Calculated properties

[r2SCAN] kesterite SnZnAg2S4: per-axis rms displacement of Ag atoms from equilibrium at 298 K = 0.178 angstrom, per-axis rms displacement of Zn atoms from equilibrium at 298 K = 0.127 angstrom, per-axis rms displacement of Sn atoms from equilibrium at 298 K = 0.107 angstrom, per-axis rms displacement of S atoms from equilibrium at 298 K = 0.123 angstrom
[r2SCAN+rVV10] melt-quenched amorphous (Al0.85La0.15)2O3 (remark: a learned potential made the glass; this method failed its lab check; its conductivities tend to be low): Allen-Feldman thermal conductivity at 100 K = 0.460 W/(m·K), Allen-Feldman thermal conductivity at 150 K = 0.715 W/(m·K), Allen-Feldman thermal conductivity at 200 K = 0.910 W/(m·K), Allen-Feldman thermal conductivity at 250 K = 1.05 W/(m·K), Allen-Feldman thermal conductivity at 400 K = 1.29 W/(m·K), Allen-Feldman thermal conductivity at 500 K = 1.37 W/(m·K)
[HSE06] IrAg2Zn8 in Immm, (010) surface, 10.1 Å film (remark: doubtful: it includes the strain energy of another functional's geometry): surface energy γ = 1.0 J/m²
[r2SCAN+rVV10] Cu2RbIBr2 in P2_1/m: absolute value of eQV_zz/h at the copper nucleus = 11.2 MHz, max. NQR freq. (Cu) = 6.07 MHz, electric field gradient Vzz at I = 28.3 ×10²¹ V/m², I quadrupolar asymmetry parameter ηQ = 0.42, absolute value of eQV_zz/h at the iodine nucleus = 472 MHz, max. NQR freq. (I) = 137 MHz
[r2SCAN+rVV10] Cs2Pt3S4 in Fmmm: volume = 26 Å³ per atom [observed: volume = 26.22 Å³/atom (diffraction)]
[r2SCAN] Zn2HfCa in P4/mmm: elastic stiffness constant C11 = 101 GPa, elastic stiffness constant C12 = 61.0 GPa, elastic stiffness constant C13 = 49.8 GPa, elastic stiffness constant C33 = 110 GPa, elastic stiffness constant C44 = 48.3 GPa, elastic stiffness constant C66 = 75.6 GPa
[r2SCAN] MgNH in P6/m: nearest-neighbour N–H distance = 1.02 angstrom, nearest-neighbour Mg–N distance = 2.08 angstrom
[HSE06] ZrHfO4 in Pc, complex of a Ga atom occupying a Hf lattice site and a La atom occupying a Zr lattice site, compositionally ordered alloy (remark: some electrons of Ga_Hf–La_Zr(-4) may be the host's own; the host may rearrange around Ga_Hf–La_Zr(-4)): magnetic moment (q = -4) = 0 μ_B